Table 4. First ionization energy of some elements
Element	IE (eV)
silver	7.58
cadmium	8.99